pyrite-type OsS2: theory against experiment

### Density
| source | value | notes |
|---|---|---|
| lab | 9.59 g/cm³ | erlichmanite (pyrite type), calculated from X-ray cell |
| lab | 9.47 g/cm³ | cubic |
| lab | 9.52 g/cm³ | erlichmanite, pyrite type |
| PBE | 9.31 g/cm³ | calculated |
| HSE06 | 9.6 g/cm³ | calculated |
| PBEsol | 9.577 g/cm³ | calculated |
| r²SCAN | 9.42 g/cm³ | calculated |
| r2SCAN+rVV10 | 9.49 g/cm³ | calculated |

### Lattice constant a
| source | value | notes |
|---|---|---|
| lab | 5.63 Å | C2 (pyrite type), diffraction |
| lab | 5.62 Å | erlichmanite, approximate value |
| lab | 5.62 Å | pyrite type |
| revPBE+D3 | 5.59 Å | calculated |
| rev-vdW-DF2 | 5.652 Å | calculated |
| PBE | 5.661 Å | calculated |
| AM05 | 5.591 Å | calculated |
| PBEsol | 5.608 Å | calculated |
| r²SCAN | 5.64 Å | calculated |
| PBE0 | 5.606 Å | calculated |
| B3LYP | 5.705 Å | calculated |
| LAK | 5.696 Å | calculated |
| HSE06 | 5.601 Å | calculated |
| r2SCAN+D4 | 5.624 Å | calculated |
| LDA | 5.574 Å | calculated |
| vdW-DF3-opt2 | 5.647 Å | calculated |
| revPBE | 5.682 Å | calculated |

### Volume
| source | value | notes |
|---|---|---|
| lab | 14.79 Å³/atom | diffraction |
| vdW-DF3-opt2 | 15 Å³/atom | calculated |
| PBE0 | 14.68 Å³/atom | calculated |
| LDA | 14.43 Å³/atom | calculated |
| HSE06 | 14.67 Å³/atom | calculated |
| rev-vdW-DF2 | 15.05 Å³/atom | calculated |
| r2SCAN0 | 14.63 Å³/atom | calculated |
| PET-MAD-S 1.6 (machine-learned potential) | 14.96 Å³/atom | calculated |
| PBE | 15.12 Å³/atom | calculated |
| B3LYP | 15.47 Å³/atom | calculated |
| vdW-DF2 | 16.72 Å³/atom | calculated |
| revTPSS | 14.86 Å³/atom | calculated |
| r2SCAN+rVV10 | 14.83 Å³/atom | calculated |
| PBEsol | 14.7 Å³/atom | calculated |
| r²SCAN | 14.94 Å³/atom | calculated |

### Cohesive energy
| source | value | notes |
|---|---|---|
| lab | 5.19 eV per atom | - |
| r2SCAN+rVV10 | 5.44 eV/atom | calculated |
| r²SCAN | 5.17 eV/atom | calculated |
| PBE | 5.21 eV/atom | calculated |
| the RPA on formation and cohesion (on r2SCAN's orbitals) | 5.17 eV/atom | calculated |
| RPA, on the r2SCAN structure | 5.17 eV/atom | calculated |

### Entropy at 300 K
| source | value | notes |
|---|---|---|
| lab | 55 J/(mol K) | standard entropy, cubic, 298 K |
| lab | 13 cal/(mol K) | standard entropy, 298 K |
| PET-OMAD-S (machine-learned potential) | 63.93 J/(K mol OsS2) | calculated |
| PBEsol | 60.3 J/(K mol OsS2) | calculated |